Computed values

With r2SCAN, we obtain for MoSCl in F-43m an energy above hull of 0.0 meV/atom, a cohesive energy of 4.39 eV/atom and a density of 4.67 g/cm³. With r2SCAN, we obtain for Cu₂RhTi in I4/mmm a resistivity times mean free path, ρλ (in the basal plane) of 11.63 10⁻¹⁶ Ω m² and a resistivity times mean free path, ρλ (along c) of 27.09 10⁻¹⁶ Ω m². In the lab, Ru4LaP12 (Im-3) shows a bulk modulus of 172 GPa (powder, high-pressure synchrotron XRD). With r2SCAN, we obtain for filled skutterudite Ru₄LaP₁₂ a shear modulus of 111 GPa, a Young's modulus of 274 GPa, a Poisson ratio of 0.24, a density of 5.75 g/cm³, a hydrostatic bulk modulus of 174 GPa and a universal anisotropy index of 0.00. Calculations on a sheet of TaNaOCl₄ in C2/m (2 monolayers) with r2SCAN+rVV10 (remark: doubtful: the cells may differ in a second way, such as a distortion that only some of them made, so their differences needn't come from the stated change) yield a surface electron affinity of 4.81 eV. Calculations on CoCu₄S₄ in I4̄2m with r2SCAN yield a mean Bader charge (Cu) of 0.59 e, a mean Bader charge (Co) of 0.79 e and a mean Bader charge (S) of -0.79 e. With PBEsol, we obtain for ordered Sn₀.₁Ge₀.₃Si₀.₆ in Imm2 (biaxially strained by -1.5% in the (100) plane) a lowest optical phonon at the zone centre (negative if imaginary) of 49.12 cm⁻¹. Calculations on a vacancy on the antimony sublattice (V_{Sb}) in AlGa₂Sb₃ in I4̄m2 (Wyckoff 2c, x = 0, y = 0.5, z = 0.25, in the chemical potential limit that most favors the defect) with r2SCAN+rVV10 with HSE06 band edges (remark: further charges may be stable) yield a formation energy with Fermi level at valence band top (charge +1) of 2.52 eV, a formation energy with Fermi level at valence band top (charge 0) of 2.82 eV, a formation energy with Fermi level at valence band top (charge -1) of 3.13 eV, a formation energy with Fermi level at valence band top (charge -2) of 4.11 eV and a formation energy with Fermi level at valence band top (charge -3) of 4.97 eV. With rSCAN, we obtain for GaW₄GeC₂ in P6̄m2 a density of states within about 0.2 eV of the Fermi level of 0.444 states/eV per atom. Calculations on SnTi₃O₈ in P2 (at a temperature of 300 K) with r2SCAN yield a frequency below which heat is carried (50%) of 80 cm-1 and a frequency below which heat is carried (90%) of 229 cm-1. With r2SCAN, we obtain for MoCu₂Cl₆ in R3 (remark: doubtful: it includes the strain energy of another functional's geometry) a formation energy of -0.90 eV per atom. With r2SCAN+rVV10 with HSE06 band edges, we obtain for aluminum replacing zinc (Al_{Zn}) in ordered ZnTe₀.₅Se₀.₅ in Cm (2a (0, 0, 0), allowed μi giving the lowest defect ΔHf) a formation energy with Fermi level at valence band top (charge +1) of -0.87 eV, a formation energy with Fermi level at valence band top (charge 0) of 1.22 eV and a formation energy with Fermi level at valence band top (charge -1) of 4.01 eV. Calculations on Cu₄ZrHf₂Si₄ in Immm with r2SCAN yield a states at Fermi level with spin-orbit coupling of 0.40 per eV per atom and a cohesive energy with spin-orbit coupling of 5.28 eV/atom. With PBEsol+DMFT at 600 K with a fixed double counting, we obtain for V₂Nb₃Te₄ in C2/m (double counting: fixed, bands: pbesol, kelvin: 600) a magnetic ions' share of the states at the poorer edge of the gap by DMFT, taken as 0 if there is no gap or a wide band sets it of 0.00 %. Measurements on Al0.5Ga0.5As (alloy, F-43m) find a thermal conductivity of 11 W/(m K) (alloy). Calculations on CuPt-ordered GaAlAs2 in R3m with Boltzmann equation in r2SCAN+rVV10 yield a share of the lattice thermal conductivity that is tunnelling between modes at 300 K by the Boltzmann equation in r2SCAN of 0.15 %, a ratio of the best direction's lattice thermal conductivity to the worst's at 300 K by the Boltzmann equation in r2SCAN of 1.17, a lattice thermal conductivity in its worst direction at 300 K by the Boltzmann equation in r2SCAN of 39.65 W/(m K), a mean width of the phonons, as a share of their frequency, at 300 K by the Boltzmann equation in r2SCAN of 0.33 % and a mean lattice thermal conductivity in r2SCAN with dispersion forces at 300 K of 44.0 W/(m K). Calculations on Sc₂ErCs₃Te₆ in C2/m with r2SCAN+rVV10 yield a field gradient Vzz (Sc) of 0.073 ×10²¹ V/m², a field gradient's asymmetry (Sc) of 0.73, a quadrupole coupling size (Sc) of 0.386 MHz and a highest NQR line (Sc) of 0.078 MHz. Calculations on a sheet of Sb₂SSeI₂ in Pm (1L nanosheet) with HSE06+BSE yield a binding energy of the lowest direct exciton of 0.682 eV and an energy of the lowest bright exciton of 1.683 eV. Calculations on hydrogen at an interstitial site (Hᵢ) in Li₄P₂S₆ in P3̄m1 with r2SCAN with HSE06 band edges (remark: further charges may be stable) yield a transition level above valence band (+1/-1) of 1.73 eV and a transition level below conduction band (+1/-1) of 2.00 eV. Calculations on the (100) surface of Np2Co2In in P4/mbm (ending in Np over Co) with r2SCAN yield a moment within spheres of topmost atoms (Np) of 3.82 μB and a moment within spheres of topmost atoms (Co) of 1.54 μB. With PBEsol, we obtain for Zn₃NiLi₄ in P4/mmm a lowest optical phonon at the zone centre (negative if imaginary) of 64.79 cm⁻¹. With r2SCAN, we obtain for Ti₄CN in P2₁/c a formation energy of -1.11 eV per atom. Calculations on C₁₂H₁₂N₁₀O₁₀S₂Zn in P1̄ with r2SCAN+rVV10 yield an energy above hull of 444 meV/atom, a cohesive energy of 4.59 eV/atom and a density of 1.95 g/cm³. With r2SCAN, we obtain for Hf₂AsPS₂ in Imm2 a band centre from the Fermi level (filled shells, P 3p) of -3.22 eV, an electrons per atom (filled shells, S 3p) of 4.6 and a band centre from the Fermi level (filled shells, S 3p) of -3.63 eV. Calculations on PbSe₃ in P2₁/m with r2SCAN+rVV10 yield a formation energy of -0.24 eV per atom. With MS1, we obtain for ordered Zr₀.₅Ti₀.₅Te₂ in P2/m a density of states within about 0.4 eV of the Fermi level of 0.373 states/eV per atom.